First-principles data

compound, space group, system, measured, functional, remark, result
orthorhombic AuORb, Pnma, -, -, r2SCAN+rVV10, -, elastic shear modulus 5 GPa; Young's modulus E 14 GPa
tetragonal Al3Be2Ni4, I4/mmm, -, -, DFT (PBE), -, magnetic moment per atom 0.00 Bohr magnetons per atom
"tantalum-doped WSe2 with a dopant concentration of 10^20.6 cm⁻³, grown at 950 °C and anion share 0.8", -, -, -, VASP (PBEsol), an upper limit, log10 of the number of compensating elementary charges per cm³ 12
fluorite-type CoSi2, -, +2% uniaxial strain parallel to [110], unstrained CoSi2 (Fm-3m): volume 12.87 Å³/atom (diffraction), DFT (LDA), -, volume per atom 12.4 Å³/atom